With r2SCAN meta-GGA, we obtain for tetragonal La2Cu [I4/mmm] an absorption of a small sphere in water (400 to 700 nm) of 20 μm²/μm³ and an absorption of a small sphere in water (700 to 1350 nm) of 4.7 μm²/μm³.

With HSE06 hybrid DFT, we obtain for P migration by the interstitial mechanism in InGaAs2 [P-4m2] (ordered zinc-blende, charge +1) a migration barrier (within the (0 0 1) plane) of 0.84 eV.

With r²SCAN+rVV10, we obtain for C12H10N4O2 [P21/c] a bulk over shear modulus of 2.12, a longitudinal sound speed of 4.11 km/s, a transverse sound speed of 2.21 km/s, a mean sound speed of 2.47 km/s, a Debye temperature of 356 K and a minimum lattice thermal conductivity of 1.1 W/(m K).

Calculations on hexagonal ordered Ta0.5Nb0.5Se2 [P-6m2] with r²SCAN+rVV10 yield a quadrupole coupling size (Nb) of 60.6 MHz and a highest NQR line (Nb) of 10.1 MHz.

Calculations on CuNiFeKrS4 [C2/m] with r²SCAN+rVV10 yield a largest atomic moment of 3.31 μB, a magnetisation of 0.00 T, a size of the spin polarisation at Fermi level of 0.00 % and a lead of parallel spins over the best other order of -83 meV per magnetic atom.

With r²SCAN-L, we obtain for RuFeP2 [P21/m] (remark: doubtful: it includes the strain energy of another functional's geometry) a formation energy of -0.48 eV per atom.

Calculations on monoclinic palladium sulfate [C2/c] with r2SCAN meta-GGA yield a formation energy of -1.06 eV per atom.

With r2SCAN meta-GGA, we obtain for tetragonal zirconium monosulfide [P4/nmm] a width of hyperbolic range of 0.00 eV and a mean interband ε2 from 800 to 2500 nm of 17.

With PBE0, we obtain for Si on Hf's site next to interstitial Li in monoclinic HfO2 [P21/c] a transition level above valence band (+1/-1) of 4.95 eV.

Calculations on orthorhombic ScNbC [Pmmn] with r2SCAN meta-GGA yield a field gradient Vzz (Sc) of 2.72 ×10²¹ V/m², a field gradient's asymmetry (Sc) of 0.37, a quadrupole coupling size (Sc) of 14.5 MHz, a highest NQR line (Sc) of 3.06 MHz, a field gradient Vzz (Nb) of -11.4 ×10²¹ V/m² and a field gradient's asymmetry (Nb) of 0.16.

Calculations on holes in orthorhombic Cs2Te5 [Cmcm] with r²SCAN+SOC (remark: The undoped crystal's own electrons and holes change the coefficient by 10 μV/K or more up to 10¹⁸ per cm³ at 600 K and up to 10¹⁹ at 900 K, and the second set's often at heavier doping and lower temperature too. Those values, of which some even have their sign reversed, hang on the gap, and on giving electrons and holes the same relaxation time. r2SCAN usually makes a gap too narrow. HSE06 gives these bands a gap of 0.83 eV) yield a highest power factor over relaxation time (with a coefficient of at least 100 microvolt per K, 300 K) of 3.2 ×10¹⁰ W/(m K² s).

Calculations on monoclinic C18H14N2S4 [P21/c] with HSE06+D3(BJ) yield a volume of 11.1 Å³ per atom. In the lab, it shows a volume of 11.28 Å³/atom (295 K, diffraction).

With DFT (PBEsol), we obtain for tetragonal ordered Ba0.0625Sr0.9375 [P4/mmm] a density of states within about 0.4 eV of the Fermi level of 1.443 states/eV per atom.

With HSE06 hybrid DFT, we obtain for orthorhombic Ni3Co2 [Cmmm] a volume of 11.2 Å³ per atom.

With r²SCAN+rVV10, we obtain for the α-germanium telluride(11-20) surface [R3m] (GeTe termination above GeTe) an outer atoms move out from slab middle (Te) of 0.02 Å and an outer atoms move out from slab middle (Ge) of -0.22 Å.

With r2SCAN meta-GGA, we obtain for ZnS2O7 [P-1] (at 300 K) a median speed (heat carriers) of 2.5 km/s.